ZrPtSn (Pnma) by r2SCAN meta-GGA -> cell volume per atom 20.1 Å^3/atom
orthorhombic Cs2SbP (P2_12_12_1, No. 19) by r2SCAN+rVV10 -> calculated direct band gap 0.91 eV
orthorhombic BaBr2 by r2SCAN+rVV10 -> cell volume per atom 33.6 Å^3/atom; vs experiment: volume 33.90 Å³/atom (diffraction)
tetragonal B2NP (P-4m2, No. 115) by PET-MAD-S 1.6 (machine-learned potential) -> bulk modulus B 228 GPa
hexagonal CuS (P6_3/mmc, No. 194) by DFT-LDA (remark: without LO-TO splitting) -> ω_max(Γ) 292 1/cm; vs experiment: CuS (hexagonal covellite, P63/mmc): highest zone-centre phonon 474.6 cm⁻¹ (powder, nanostructure, Raman spectroscopy)
BiOI (P4/nmm) by DFT (PBE) -> magnetic moment 0.00 μB per atom
rhombohedral NaLi3Zn2I8 (R-3m, No. 166) by r2SCAN+rVV10 -> formation energy per atom -1.05 eV per atom
cubic Na3SeF (Pm-3m, No. 221) by r2SCAN+rVV10 -> mass per unit volume 3.14 g/cm^3, E_compound − E_competing phases 8 meV/atom, E_coh 3.33 eV per atom
ScRhGeH (P4/nmm) by r2SCAN meta-GGA -> magnetic moment 0.00 μB per atom
rhombohedral CsSnCl3 (R3c, No. 161) by r2SCAN+rVV10 -> me* 1.05 m0
monoclinic BaCrF4 (C2/m, No. 12) by r2SCAN+U -> cell volume per atom 16.0 Å^3/atom
trigonal Y2PH3 (P-3m1, No. 164) by r2SCANh -> cell volume per atom 13.2 Å^3/atom